compound	space group	case	theory	remark	result	measured
R-3m PtCoO2(0001) on Pm-3m LaMg(100), fit 3	-	-	r2SCAN+rVV10	-	W_sep 6.61 J m-2; shortest film–substrate distance 2.33 Å; contact potential difference Φ(film) − Φ(substrate) 2.75 eV	-
rhombohedral Ag2CaPbCl6 (silver calcium lead chloride)	R3, No. 146	-	LDA	-	calculated E_g^dir 2.615 eV	-
Hf4C2TeS	P-6m2	-	r2SCAN	-	bare conduction-electron plasma energy E_p 3.10 eV; smallest principal Drude plasma energy ħω_p 2.29 eV; first (lowest) plasmon energy 20.10 eV; localized surface plasmon resonance quality factor −ε_1/ε_2 at 633 nm 0.18; solar absorptance at zero transmittance 48 %; luminous transmittance T_lum for a 10 nm thin film 38 %	-
orthorhombic InGaAlSb3 (indium gallium aluminum antimonide)	Imm2, No. 44	missing Ga atom (v_Ga)	r2SCAN+rVV10 with HSE06 band edges	-	(−2/−3) thermodynamic transition level above the valence band edge 0.56 eV; (−2/−3) thermodynamic transition level below the conduction band edge 0.38 eV	-
rutile tin(IV) oxide	-	Ga substituting for Sn neighboring Zn substituting for Sn (Ga_Sn–Zn_Sn)	HSE06	the host may rearrange around Ga_Sn–Zn_Sn(0)	total magnetisation (charge state 0) 1 μB	-
HfTi2Ga4	I4/mmm	-	r2SCAN	-	Bader partial charge averaged over Hf sites 1.41 e; Bader partial charge averaged over Ti sites 1.06 e; Bader partial charge averaged over Ga sites -0.88 e	-
orthorhombic LS2	Ccc2, No. 37	-	r2SCAN	-	energy above hull (E_hull) 0.0 meV per atom; atomisation energy per atom 5.80 eV atom⁻¹; density ρ 2.46 g/cm3	density 2.454 g/cm³ (orthorhombic)
hexagonal intermetallic La3RhGa3Sn2	P-62m, No. 189	-	r2SCAN	-	number of electrons in occupied 4s states per Ga atom 1.2; E_F-referenced center of mass of the occupied Ga 4s partial DOS -6.26 eV; number of electrons in occupied 4p states per Ga atom 2.0; E_F-referenced center of mass of the occupied Ga 4p partial DOS -2.88 eV; number of electrons in occupied 5s states per Sn atom 1.3; E_F-referenced center of mass of the occupied Sn 5s partial DOS -7.30 eV	-
tetragonal intermetallic Fe2NiRh5	I4/mmm, No. 139	-	r2SCAN	-	elastic shear modulus 108 GPa; elastic modulus (E) 279 GPa; Poisson coefficient 0.30; density ρ 10.8 g/cm3; bulk modulus of elasticity 228 GPa; universal anisotropy index A^U 1.0	-
Ba6SnNb4O18	R-3m	La on Ba's site, site 6c at 0 0 0.09	r2SCAN with HSE06 band edges	further charges may be stable	(+1/0) thermodynamic transition level above the valence band edge 3.99 eV	-
monoclinic ordered InGaTe0.5Se2.5	Cm, No. 8	-	r2SCAN+D3(BJ)	-	mean nearest-neighbour (NN) separation for selenium 2.417 Å; mean nearest-neighbour (NN) separation for tellurium 2.604 Å	-
tetragonal Cu2MgSnTe4 (copper magnesium tin telluride)	I-42m, No. 121	temp. 300 K	r2SCAN+rVV10	-	a-axis phonon thermal conductivity κ_ph 6.4 W/m-K; κ_L along b 6.4 W/m-K; lattice thermal conductivity along [001] 5.1 W/m-K	-
tetragonal intermetallic Ba10CaLa	I4/mmm, No. 139	biaxially strained by +2% in the (100) plane	PBEsol+D3(BJ)	-	calculated VBM–CBM gap 0.00 eV	-
antiperovskite Mn3ZnN	Pm-3m, No. 221	neutral missing N atom (v_N), N-rich	r2SCAN	-	formation energy E_f 2.00 eV	-
cubic Li3UN3 (lithium uranium nitride)	Pm-3m, No. 221	-	r2SCAN	-	density ρ 6.03 g/cm3; ΔE vs. competing phases -119 meV per atom; atomisation energy per atom 4.67 eV atom⁻¹	-
Zr3NbC2N2	R-3m	W substituting for Nb, 1 in 4	HSE06	doubtful: it includes the strain energy of another functional's geometry	energy of substitution 1.62 eV	-
orthorhombic CuW2O6 (copper tungsten oxide)	Immm, No. 71	-	r2SCAN	-	ΔE_f -1.96 eV atom⁻¹	-
monoclinic gallium(III) phosphate	P21, No. 4	-	r2SCAN	-	ΔE_f -2.29 eV atom⁻¹	GaPO4 (trigonal, P3121): formation enthalpy -1413 kJ/mol
hexagonal ZrLiSi (zirconium lithium silicide)	P-6m2, No. 187	-	PBEsol	-	K_0 105 GPa	-
orthorhombic intermetallic Mg2PdPt	Cmmm, No. 65	-	r2SCAN	-	reflectivity (450 nm) 60 %; reflectivity (550 nm) 61 %; reflectivity (633 nm) 67 %; reflectivity (650 nm) 68 %	-
orthorhombic ordered Zr1.5Ti0.5In	Cmmm, No. 65	-	r2SCAN	-	partial DOS of Zr 4d states at E_F per eV and Zr atom 0.90; partial DOS of Ti 3d states at E_F per eV and Ti atom 0.82; partial DOS of In 5s states at E_F per eV and In atom 0.020; partial DOS of In 5p states at E_F per eV and In atom 0.32	-
monoclinic Cd2Sn2As2BiSb	C2, No. 5	pressurized to 2 GPa	SevenNet-l3i5+D3(BJ) (machine-learned potential)	doubtful: it relaxed to a cell whose proportions differ from the given one's by over 8%; without LO-TO splitting	highest optical phonon frequency at Γ 210 cm-1	-
orthorhombic MgMn2V2O8 (magnesium manganese vanadium oxide)	Amm2, No. 38	temp. 600 K	r2SCAN+U	-	3rd-order/2nd-order force ratio in percent for thermal displacements with classical statistics 22; four-phonon scattering as a percentage of all scattering of heat-carrying phonons 18; tunnelling contribution as a percentage of thermal conductivity 33	-
Ni3Ti-type TiPt3	-	biaxially strained by -1% in the (0001) plane	PBEsol	-	cell volume per atom 14.6 Å^3/atom	unstrained TiPt3 (P-3m1): volume 14.61 Å³/atom (diffraction)
tetragonal ordered Mg0.2Hg0.8O	I-4, No. 82	-	MACE-MPA-0 (machine-learned potential)	-	cell volume per atom 17.1 Å^3/atom	-
tetragonal intermetallic MnIrZn2	I4/mmm, No. 139	-	r2SCAN	-	V_zz at the Mn nucleus 6.23 ×10²¹ V/m²; asymmetry parameter η of the Mn EFG tensor 0.00; Mn quadrupolar coupling magnitude 49.7 MHz; max. NQR freq. (Mn) 14.9 MHz; V_zz at the Zn nucleus -4.08 ×10²¹ V/m²; asymmetry parameter η of the Zn EFG tensor 0.00	-
hexagonal intermetallic NbCo2	P63/mmc, No. 194	-	PBEsol+DMFT	-	long-time d-shell moment in the paramagnet (maximum over sites) 0.318 μB; largest instantaneous d-shell magnetic moment 1.754 μB; quasiparticle mass enhancement factor m*/m_b 1.415	-
AlIn2GaO6	P-6m2	on the lattice of ScIn2GaO6	r2SCAN	without LO-TO splitting	highest optical phonon frequency at Γ 656 cm-1	-
hexagonal intermetallic Ti3Ni2Au3	P-62m, No. 189	-	r2SCAN+rVV10	-	density of states within about 0.4 eV of the Fermi energy 0.779 states/eV per atom	-
trigonal Ba3Fe2PdO9 (barium iron palladium oxide)	P-3m1, No. 164	-	r2SCAN+U	-	number of electrons in occupied 2p states per O atom 5.1; E_F-referenced center of mass of the occupied O 2p partial DOS -2.09 eV	-
Ga5As5H5IBr4	Cm	-	r2SCAN+rVV10	-	K_0 27 GPa	-
AgCdAlTe3	Cm	-	NEVPT2	-	Co(II) ⁴T1(F) d–d band energy 0.67 eV; Co²⁺ ⁴A_2 → ⁴T_1(P) transition energy 2.26 eV	-